First-principles data

At the full matrix elements in PBEsol, on HSE06's bands level, Ga2Te3 (space group Cc) shows a mobility of holes computed using the full matrix elements of 230 cm²/Vs. At the r2SCAN+rVV10 level, MgFe(CO3)2 (space group R-3) shows a modulus of rigidity (G) of 59 GPa and a modulus of elasticity of 152 GPa. At the r2SCAN meta-GGA level, MgZnGa2 (space group Pnma) shows an E_f of -0.09 eV per atom. According to r2SCAN+rVV10, C8H5Br2NO4 (space group P2_1/c) has an E_f of -0.14 eV per atom. According to r2SCAN meta-GGA, Zr2MoB2 (space group P4/mbm) (remark: metallic, and in good metals electrons carry most of the heat) has a bulk-to-shear modulus ratio of 1.54, a longitudinal wave speed cL of 7.16 km/s, a transverse elastic wave velocity vt of 4.22 km/s, a mean acoustic wave velocity of 4.68 km/s, a Debye temperature (ΘD) of 581 K and a minimal lattice thermal conductivity (k_min) of 1.5 W m-1 K-1. According to HSE06 hybrid DFT, a Mo substitutional on Ga (Mo_Ga) in amorphous O0.6Ga0.4 (arithmetic mean over sites) (remark: this method missed its lab check; a learned potential made the glass; only 1 of 6 sites gave a value) has a vertical trap level above the valence band edge for q = +1 → 0 of 4.54 eV and an unrelaxed charge transition level, energy below E_CBM, +1 → 0 in the +1 geometry of -0.68 eV. According to GGA-PBEsol, Mg3SnBr3 (space group Pm-3m) has a calculated band gap Eg of 0.00 eV. According to r2SCAN+rVV10, TaBS (space group R-3m) has an E_f of -1.04 eV per atom. According to r2SCAN+rVV10, Ba6TeS5 (space group C2/m) has a root-mean-square displacement of Ba along one axis at 298 K of 0.105 Å, a root-mean-square displacement of Te along one axis at 298 K of 0.104 Å and a root-mean-square displacement of S along one axis at 298 K of 0.110 Å. According to r2SCAN meta-GGA, Li4Ba3As4 (space group Immm) has a V/N of 24.4 Å^3/atom. According to MACE-MPA-0 (machine-learned potential), Sr2Ni3(10-10) (space group P-3m1) (thickness t = 14.0 Å) has a surface energy γ of 1.14 J m⁻². At the HSE06 hybrid DFT level, Ni on Te's site in amorphous TeO2 (mean over sites) (remark: this method missed its lab check; a learned potential made the glass; only 2 of 6 sites gave a value) shows a vertical trap level above the valence band edge for q = 0 → +1 of -0.16 eV and an unrelaxed charge transition level, energy below E_CBM, 0 → +1 in the 0 geometry of 4.11 eV. According to r2SCAN meta-GGA, CaRhIn4 (space group Pmma) has a V/N of 23.0 Å^3/atom. At the r2SCAN meta-GGA level, ScHf2ZnN (space group P4/mmm) shows an elastic constant C11 of 325 GPa, an elastic constant C12 of 84.5 GPa, an elastic constant C13 of 60.9 GPa, an elastic constant C33 of 270 GPa, an elastic constant C44 of 89.4 GPa and an elastic constant C66 of 82.2 GPa. According to r2SCAN + spin-orbit coupling, Rb2WS4 (space group Pnma) has a hole-band spin splitting of 0.00 meV, an α (VB spin splitting) of 0.00 eV Å, a spin splitting of the conduction band of 0.00 meV and a CB spin-splitting coefficient α of 0.00 eV Å. At the rVV10 level, HfZr2S2Se4 (space group Cm) (remark: doubtful) shows an average electron effective mass of 0.56 mₑ. At the r2SCAN meta-GGA level, NaMg2AlS4 (space group I-42m) (-1.2% biaxial strain in the (100) plane) shows a wavenumber of the lowest-lying optical phonon at the Brillouin zone centre (negative if imaginary) of 114.8 cm-1, a mean electronic dielectric constant ε∞ of 3.752 and a mean long-wavelength refractive index of 1.937. Experiment gives BaF2 (Fm-3m) at ambient pressure a volume of 19.86 Å³/atom (diffraction). According to DFT-LDA, hexagonal BaF2 (at 8 GPa) has a V/N of 14.3 Å^3/atom. At the r2SCAN with HSE06 band edges level, a Ni substitutional on In (Ni_In) in In2TiO5 (space group Pnma) (multiplicity 4, Wyckoff letter c, fractional position 0.17, 0.25, 0.74) shows a zero-phonon line energy E_ZPL for capture of an electron by the defect with charge 0 of 1.95 eV and a mean phonon energy Eph for capture of an electron by the 0 charge state of 67 meV. When Ca3PCl3 (Pm-3m) is measured, the volume is 26.22 Å³/atom (diffraction). At the r2SCAN+rVV10 level, Ca3PCl3 perovskite shows a V/N of 25.8 Å^3/atom. According to r2SCAN meta-GGA, CsRu2As2 (space group I4/mmm) has an energy below which phonons contribute half of the electrical resistivity at 77 K of 9.5 meV. At the r2SCAN meta-GGA level, NaUO2(AsO4) (space group P-1) shows a Bader volume averaged over Na sites of 8.9 Å³, a Bader volume averaged over U sites of 15.0 Å³, a Bader volume averaged over As sites of 8.0 Å³ and a Bader volume averaged over O sites of 17.9 Å³. At the r2SCAN meta-GGA level, ilmenite-type LiNbO3 (space group R-3) (+2% biaxial strain in the (11-20) plane, other dimensions held) shows a strain energy Es of 5.193 meV per atom and an average of the two in-plane principal stresses (tension taken as positive) of 3.548 GPa. According to r2SCAN meta-GGA, CdHgZn3Se5 (space group Imm2) has an E_f of -0.70 eV per atom. Experiment gives GaAs (F-43m) a volume of 22.59 Å³/atom (diffraction). At the r2SCAN+D3(BJ) level, GaAs shows a V/N of 22.6 Å^3/atom. At the r2SCAN meta-GGA level, LuCuS2 (space group P3m1) shows an average on-site IFC (Lu) of 142 N/m, an average on-site IFC (Cu) of 55 N/m and an average on-site IFC (S) of 136 N/m. According to GGA-PBEsol, Y2WMoSn2C (space group Cm) has a DOS near EF (about ±0.2 eV) of 0.364 states/eV per atom. According to r2SCAN+rVV10, Au(001) on LiNbO3(11−20) (lithium niobate structure) has a separation between the metal and substrate slabs of 2.14 Å. At the r2SCAN with HSE06 band edges level, a Li substitutional on Mg (Li_Mg) in Mg3TeO6 (space group R-3) (Δμ at the growth limit of lowest defect ΔHf) shows an E_form at the VBM (q = 0) of 1.56 eV and an E_form at the VBM (q = -1) of 3.29 eV. At the r2SCAN meta-GGA level, Al2B (space group P2_1/c) shows a net magnetization of 0.00 Bohr magnetons per atom. At the mBEEF level, PdNiCuSn (space group I-4m2) shows a DOS near EF (about ±0.2 eV) of 0.398 states/eV per atom and a mean Fermi velocity ⟨vF⟩ of 6.855 10⁵ m/s. According to r2SCAN meta-GGA, CrFeRh2 (space group Pmmm) has a modulus of rigidity (G) of 116 GPa, a modulus of elasticity of 293 GPa, a Poisson's coefficient ν of 0.26, a D_calc of 9.83 g/cm³, a bulk modulus of 203 GPa and an A^U of 0.88.